Ca2ScBiO6 (R-3, #148) / HSEsol / calculated Eg: 3.96 eV
tellurobismuthite (dibismuth tritelluride), r2SCAN+rVV10 optimized structure / r2SCANh / calculated Eg: 1.04 eV; vs observed: band gap 0.15 eV (rhombohedral tetradymite, spectroscopy)
dilithium hexafluorozirconate (P-31m, #162) / HSE06+D3 / calculated Eg: 9.18 eV
SrCaMgP2 (Cmc21, #36) / HISS / calculated Eg: 2.17 eV
Na6VO5Br (F-43m, #216) / HSE06 / calculated Eg: 4.12 eV
Rb2LiRuCl6 (P-3m1, #164) / r2SCAN+rVV10 / calculated Eg: 0.56 eV
α-divanadium pentoxide (Pmmn, #59) / GW (G0W0 from r2SCAN) / calculated Eg: 3.36 eV; vs observed: band gap 2.1 eV
NiAs-type manganese monotelluride / HSE06 / calculated Eg: 1.35 eV; vs observed: optical gap 1.25 eV (hexagonal, 300 K, optical absorption and reflection)